| Compound | Symmetry | System | Theory | Remark | Result | measured |
|---|---|---|---|---|---|---|
| orthorhombic MgAgZn | Imma | - | MACE-MPA-0 (machine-learned potential) | - | volume 18 Å³/atom | - |
| chalcopyrite copper gallium sulfide | - | holes | HSE06 with spin–orbit coupling | - | highest power factor over relaxation time (with a coefficient of at least 100 microvolt per K, 300 K) 15 ×10¹⁰ W/(m K² s) | - |
| cubic NiRhCuZn | F-43m | - | DFT (r2SCAN) | - | nearest neighbours (Ni–Cu) 2.51 Å; nearest neighbours (Ni–Zn) 2.51 Å; nearest neighbours (Rh–Cu) 2.51 Å | - |
| zincblende zinc sulfide | - | - | SCAN+rVV10 | - | volume 19 Å³/atom | volume = 20.51 Å³/atom (diffraction) |
| orthorhombic Ni2RhAl5 | Imm2 | - | SevenNet-l3i5 (machine-learned potential) | - | lowest optical phonon at the zone centre (negative if imaginary) 58.16 cm⁻¹ | - |
| rhombohedral ZnIn2SnO6 | R3 | - | DFT (r2SCAN) | - | compliances at 0 K (S11 + S12) 2.93 1/TPa; compliances at 0 K (S13) -1.35 1/TPa; compliances at 0 K (S33) 5.87 1/TPa | - |
| tetragonal Au5Cu3 | I4mm | - | hybrid DFT (HSE06) | without LO-TO splitting | highest zone-center phonon 187 cm-1 | - |
| tetragonal Sc5Ni4Au | P4/mmm | - | DFT (r2SCAN) | - | wavelength (dip in reflectance) 550 nm; reflectance (dip in reflectance) 32 % | - |
| tetragonal Ba2Rh4InSb3 | P-4m2 | - | DFT (r2SCAN) | - | states at the Fermi level 0.65 per eV per atom | - |
| tetragonal SrBi3O4I3 | I4mm | - | r2SCAN+rVV10 | - | electrons per atom (filled shells, Bi 6s) 1.8; band centre from the valence band top (filled shells, Bi 6s) -9.99 eV; electrons per atom (filled shells, Bi 6p) 1.5; band centre from the valence band top (filled shells, Bi 6p) -4.61 eV; electrons per atom (filled shells, O 2p) 5.0; band centre from the valence band top (filled shells, O 2p) -3.47 eV | - |
| tetragonal La2Pd4AlSn3 | P-4m2 | - | DFT (r2SCAN) | - | interband ε2 (3 eV) 6.5; interband ε2 (5 eV) 6.6 | - |
| BaSrF2 | R-3m | - | DFT (r2SCAN) | - | permittivity at 633 nm (ε1) -0.48; permittivity at 633 nm (ε2) 3.5 | - |
| ScMoGe | P4/nmm | - | DFT (r2SCAN) | - | permittivity at 633 nm (ε1) -2.9; permittivity at 633 nm (ε2) 24 | - |
| orthorhombic Zr4NiRu3 | Pmmm | - | DFT (r2SCAN) | - | plasma frequency 3.78 eV; rms Fermi velocity 5.03 ×10⁵ m/s; resistivity times mean free path 18.5 ×10⁻¹⁶ Ω m²; lowest plasma frequency 2.82 eV; highest plasma frequency 4.31 eV; resistivity times mean free path along best axis 14.6 ×10⁻¹⁶ Ω m² | - |
| triclinic Y2As4O9 | P-1 | - | DFT (r2SCAN) | - | elastic constant (C24) -8.0 GPa; elastic constant (C25) -0.6 GPa; elastic constant (C26) 0.7 GPa; elastic constant (C34) -8.3 GPa; elastic constant (C35) 13.8 GPa; elastic constant (C36) -1.5 GPa | - |
| La2Co3IrP4 | P-4m2 | - | DFT (r2SCAN) | - | mean Bader charge (La) 1.55 e; mean Bader charge (Co) 0.04 e; mean Bader charge (Ir) -0.65 e; mean Bader charge (P) -0.64 e | - |